[r2SCAN+rVV10] NbLiRb2Se4 [Fddd]: volume = 31.6 Å³ per atom
[DFT (r2SCAN)] NiPtTi2Si2 [Pmn21]: volume = 13.9 Å³ per atom
[DFT (r2SCAN)] Ti2PdP2 [P63/mmc]: volume = 15.4 Å³ per atom
[DFT (r2SCAN)] Zn3AuIr2 [P4/mmm]: volume = 14.2 Å³ per atom
[DFT (LDA)] Cu4SnMg [F-43m]: volume = 13.6 Å³ per atom
[PET-OMAD-S (machine-learned potential)] Sn3TiO8 [C222]: volume = 13.2 Å³ per atom
[DFT (r2SCAN)] InIrCa2C [P4/mmm]: volume = 20.4 Å³ per atom
[r2SCAN+rVV10] CdBaRb2As2 [Pmc21]: volume = 31.8 Å³ per atom
[DFT (r2SCAN)] AlB2N3 [P3m1], at 3 GPa: volume = 7.3 Å³ per atom
[TPSSh] CoP2O6 [P-31m] (remark: not the ground state): volume = 8.7 Å³ per atom; vs observed: CoP2O6 (C2/c): volume 11.84 Å³/atom (diffraction)
[r2SCAN+rVV10] Ge4SiS6 [Cc]: volume = 23.7 Å³ per atom
[BEEF-vdW] SnLa [Pm-3m]: volume = 31.7 Å³ per atom
[r2SCAN+rVV10] Cs2HgOH [P21/m]: volume = 32.1 Å³ per atom
[SOGGA11] AuTi4C2As [P-6m2], +3% uniaxial strain along [11-20]: volume = 14.1 Å³ per atom
[DFT (r2SCAN)] Rh5VTi2 [Pbam]: volume = 14.1 Å³ per atom
[PET-MAD-S 1.6 (machine-learned potential)] Pb6AgBa [P4/mmm]: volume = 33.9 Å³ per atom
[r2SCAN+rVV10] Cu3NaS2 [R-3m]: volume = 20.7 Å³ per atom
[r2SCAN+rVV10] LiSbBr4 [P2/m]: volume = 28.9 Å³ per atom
[vdW-DF-cx] NbRh3 [Pm-3m]: volume = 14.3 Å³ per atom; vs observed: volume 14.43 Å³/atom (diffraction)
[DFT-PBEsol] SnY2Te4 [P1], Cm order: volume = 33.4 Å³ per atom
[r2SCAN+rVV10] Tl3IBrF [P21/m]: volume = 31.0 Å³ per atom
[DFT (r2SCAN)] cubic perovskite GaLaO3: volume = 11.7 Å³ per atom; vs observed: GaLaO3 (Pnma): volume 11.74 Å³/atom (diffraction)
[DFT (r2SCAN)] Ga2Co2Ge [P-3m1]: volume = 13.3 Å³ per atom
[DFT (r2SCAN)] Zn4PtRh3 [P4/mmm]: volume = 13.5 Å³ per atom
[hybrid DFT (HSE06)] TiAuAgCs2S4 [C222]: volume = 28.4 Å³ per atom
[DFT (r2SCAN)] Zn3ScY2 [P4/mmm]: volume = 21.2 Å³ per atom
[DFT (r2SCAN)] Zn2PdNb [P4/mmm]: volume = 14.9 Å³ per atom
[revTPSS] AlGaAs2 [R3m]: volume = 22.9 Å³ per atom
[DFT (LDA)] In5P3As2 [Imm2]: volume = 25.6 Å³ per atom
[DFT-PBEsol] ZnMgS2 [Cm]: volume = 20.8 Å³ per atom
[DFT (r2SCAN)] Ni2CsF6 [Fd-3m]: volume = 14.4 Å³ per atom
[DFT (r2SCAN)] Mo5N6 [P63/mcm]: volume = 10.4 Å³ per atom